First-principles data

Gd2TcGa6 [Fm-3m]
functional: DFT (r2SCAN)
volume: 18.9 A^3/atom

SnO [P213]
functional: rMS-RPBEl
volume: 18.7 A^3/atom
lab value: SnO (P4/nmm): volume 17.46 Å³/atom (diffraction)

SnAu [P6/mmm], 3 + 3 superlattice
functional: r2SCAN-L
volume: 23.6 A^3/atom
lab value: SnAu (P63/mmc): volume 22.35 Å³/atom (diffraction)

RbLiSiAs2 [C2/m]
functional: r2SCAN+rVV10
volume: 24.0 A^3/atom

ordered ZnS0.5Te0.5 [P3m1, no. 156]
functional: hybrid DFT (HSE06)
volume: 24.3 A^3/atom

V2PaCsO7 [P4/mmm, no. 123]
functional: DFT (r2SCAN)
volume: 13.8 A^3/atom

NiMg4O5 [R-3m, no. 166]
functional: r2SCAN+U
volume: 9.3 A^3/atom

AlN [Fm-3m], +0.8% uniaxial strain along [111]
functional: MEAM (force field)
volume: 8.6 A^3/atom
lab value: unstrained AlN (P63mc): volume 10.43 Å³/atom (diffraction)

Na5LiCo2C2O14P2 [P1, no. 1]
functional: r2SCAN+U
volume: 11.3 A^3/atom

Ir2Ti [Cmmm, no. 65]
functional: DFT (r2SCAN)
volume: 14.5 A^3/atom

MgZnS2 [I-42d]
functional: hybrid DFT (HSE06)
volume: 21.4 A^3/atom

Mg2SeTe [R-3m]
functional: DFT (PBEsol)
volume: 22.9 A^3/atom

Ir3Ni [I4/mmm, no. 139]
functional: DFT (r2SCAN)
volume: 13.4 A^3/atom

TaBaO2 [C2/m, no. 12]
functional: DFT (r2SCAN)
volume: 14.7 A^3/atom

AuRhO2 [P63/mmc]
functional: DFT (PBEsol)
volume: 12.4 A^3/atom

Ca4GeS5 [I4]
functional: vdW-DF-cx
volume: 22.4 A^3/atom

La3Co4Si4 [Immm]
functional: DFT (r2SCAN)
volume: 18.3 A^3/atom

Co3MnO8 [Cmmm]
functional: DFT (r2SCAN)
volume: 8.7 A^3/atom

Mo3Ti [Fm-3m, no. 225], +1% biaxial strain in the (111) plane
functional: DFT (PBEsol)
volume: 15.4 A^3/atom

CaZn2P2 [P-3m1], +3% uniaxial strain along [11-20]
functional: optB88-vdW
volume: 19.8 A^3/atom
lab value: unstrained CaZn2P2 (P-3m1): volume 19.31 Å³/atom (diffraction)

Sn2Ta [Fddd, no. 70]
functional: DFT (r2SCAN)
volume: 22.4 A^3/atom
lab value: volume 22.04 Å³/atom (diffraction)

TiNi3Te5 [Pm, no. 6]
functional: r2SCAN+rVV10
volume: 22.4 A^3/atom

L12 FePd3 [Pm-3m]
functional: DFT (PBEsol)
volume: 14.0 A^3/atom

PoO2 [Fm-3m, no. 225]
functional: HISS+SOC
volume: 13.2 A^3/atom
lab value: volume 14.93 Å³/atom (diffraction)

zincblende HgSe
functional: hybrid DFT (HSE06)
volume: 29.6 A^3/atom
lab value: volume 27.98 Å³/atom (diffraction)

InMg2 [Pmmn, no. 59]
functional: DFT (r2SCAN)
volume: 22.7 A^3/atom

Nb3B4 [Immm, no. 71], +2% biaxial strain in the (100) plane
functional: DFT (LDA)
volume: 10.4 A^3/atom
lab value: unstrained Nb3B4 (Immm): volume 10.97 Å³/atom (diffraction)

NbZr2Si2 [P4/mbm, no. 127]
functional: DFT (PBEsol)
volume: 17.3 A^3/atom

C16H18OS [P-1, no. 2]
functional: r2SCAN+rVV10
volume: 8.7 A^3/atom

ordered SnS1.5Se0.5 [Cm, no. 8]
functional: rev-vdW-DF2
remark: doubtful: it relaxed to a cell whose proportions differ from the given one's by over 8%
volume: 23.9 A^3/atom

MgHg2Te3 [P-3m1, no. 164]
functional: HISS
volume: 27.4 A^3/atom

ordered Sr0.8Ca0.2O [I4/m, no. 87]
functional: DFT (r2SCAN)
volume: 16.5 A^3/atom